Q: What does HSE06+D3(BJ) give for C6H8N2O2 (space group P21/c) (at 8 GPa)?
A: The computed band-gap energy is 2.9 eV.

Task: estimate the PBEsol+DMFT result for TaNbSi4 (space group Cm).
Answer: computed band-gap energy 0.0 eV

Task: estimate the DFT-HSE06 result for Cs2CaCd2Se4 (space group C2/m).
Answer: computed band-gap energy 2.5 eV

Q: What does DFT-r2SCAN give for ordered Hf0.5Ti1.5Bi (space group C2/m)?
A: The computed band-gap energy is 0.0 eV.

Task: estimate the HSE06, corrected for spin-orbit coupling result for Cs2Cd3Te4 (space group Ibam).
Answer: computed band-gap energy 2.2 eV
Experiment gives it a band gap of 2.45 eV (direct).

Task: estimate the DFT-HSE06 result for MnGaCl5 (space group C2/c).
Answer: computed band-gap energy 4.4 eV

Task: estimate the LC-ωPBE result for wurtz-stannite Ag2CdGeS4.
Answer: computed band-gap energy 6.8 eV
When Ag2CdGeS4 (orthorhombic) is measured, the band gap is 2.32 eV.

Task: estimate the HSE06+D3 result for ordered In0.25Al0.75Sb (space group Pmn21).
Answer: computed band-gap energy 1.4 eV

Q: What does DFT-r2SCAN give for Y2NiPt4Ga3 (space group P-4m2)?
A: The computed band-gap energy is 0.0 eV.

Q: What does DFT (LDA) give for Ca2Li4Zn3Ga (space group P-4m2) (on the lattice of Ca2Au4Zn3Ga)?
A: The computed band-gap energy is 0.0 eV.

Task: estimate the DFT-HSE06 result for C5H4O3 (space group P21/c).
Answer: computed band-gap energy 4.6 eV

Q: What does DFT-HSE06 give for Cd2MnNpO6 (space group R-3)?
A: The computed band-gap energy is 1.8 eV.

Task: estimate the DFT-r2SCAN result for NiCuAu (space group Cmcm).
Answer: computed band-gap energy 0.0 eV

Q: What does optB88-vdW give for Rb2PtF4Cl2 (space group I4/mmm)?
A: The computed band-gap energy is 1.7 eV.

Q: What does r2SCAN+rVV10 give for CoGaNbS5 (space group P-3m1)?
A: The computed band-gap energy is 0.0 eV.

Q: What does DFT-r2SCAN give for CaSc2Pt3 (space group P4/mmm) (-3% uniaxial strain along [001])?
A: The computed band-gap energy is 0.0 eV.

Task: estimate the DFT-HSE06 result for ordered NbW0.8Mo0.2(110) surface (space group P4/mmm) (film 9.1 angstroms in thickness).
Answer: computed band-gap energy 0.0 eV

Task: estimate the DFT-HSE06 result for ordered Mg0.75Cd0.25O (space group Pmm2).
Answer: computed band-gap energy 2.5 eV

Task: estimate the DFT-r2SCAN result for CaRhSi2 (space group Pnma).
Answer: computed band-gap energy 0.0 eV

Task: estimate the DFT-r2SCAN result for Bi3Pt3O11 (space group Pn-3).
Answer: computed band-gap energy 0.0 eV

Task: estimate the DFT-HSE06 result for BeTe (space group P42/mnm).
Answer: computed band-gap energy 2.7 eV
Experiment gives BeTe (F-43m) a band gap of 2.8 eV.

Q: What does r2SCAN+rVV10 give for Tl2GeSe2S (space group C2/m)?
A: The computed band-gap energy is 1.4 eV.

Task: estimate the DFT (LDA) result for C28H30O2S2 (space group P-1).
Answer: computed band-gap energy 0.8 eV

Q: What does DFT-r2SCAN give for tetragonal LiIO3?
A: The computed band-gap energy is 4.3 eV.
When LiIO3 (P63) is measured, the band gap is 4.37 eV (room-temperature experimental gap).